Computed values

| Crystal | Symmetry | Case | Functional | Remark | Calculated E_g^dir [eV] | measured |
|---|---|---|---|---|---|---|
| ScAl2N3 | P3m1 | at the lattice parameters of GaAl2N3 | PBE | - | 3.106 | - |
| MoSeTe | P63mc | (0001) plane strained biaxially by +1% | PBE | - | 1.135 | - |
| zinc-blende GaAs | F-43m | at 6 GPa | HSE06@PBE | - | 1.918 | GaAs (zincblende, F-43m) at ambient pressure: band gap 1.42 eV (300 K, spectroscopic ellipsometry) |
| marcasite FeS2 | Pnnm | - | r2SCAN | - | 1.653 | - |
| Sc2GaN3 | Immm | - | HSE06 | - | 2.854 | - |
| rock-salt MgO | - | shear strain of +2.25% between the [001] and [110] directions | HSE06@PBE | - | 6.380 | unstrained MgO (Fm-3m): band gap 7.8 eV |
| AlSiGeTaO8 | I-4m2 | (001) plane strained biaxially by +0.5% | HSE06@PBE | - | 5.946 | - |
| Ge2SbBiSe5 | - | ultrathin sheet, 2L, θ = 180°, Se atop Sb | rev-vdW-DF2 | - | 0.352 | - |
| rhombohedral BaTiO3 | R3m | (0001) plane strained biaxially by +1.5% | GW (G₀W₀@LDA) | - | 4.526 | unstrained BaTiO3 (tetragonal, P4mm): smallest direct gap 3.13 eV (single crystal, 298 K, from k^2 extrapolation, optical absorption edge) |
| KO3Br | R3m | +3.6% equibiaxial strain in (0001), other strain components zero | HSE06 | doubtful: the step to a band edge, which was taken from another method's bands, may not hold here | 5.458 | - |
| ordered MoS1.5Te0.5 | Cm | - | rev-vdW-DF2 | - | 1.327 | - |
| Zn2STe | P3m1 | -2% biaxial strain in the (0001) plane | HSE06@PBE | - | 1.021 | - |
| spinel Mg2SiO4 | - | 2.5 GPa | PBEsol | - | 5.072 | Mg2SiO4 (forsterite, Pnma) at ambient pressure: band gap 8.7 eV (300 K, normal-incidence specular reflectance) |
| Zn2SeS | P-4m2 | +2% biaxial strain in the (001) plane | SCAN | - | 2.032 | - |
| ScInAl2N4 | P3m1 | (11-20) slab, 5.0 Å thick film | r2SCAN+D3(BJ) | - | 1.550 | - |
| Al3PSb2 | P3m1 | at the lattice parameters of Al3PAs2 | vdW-DF-C09 | - | 0.623 | - |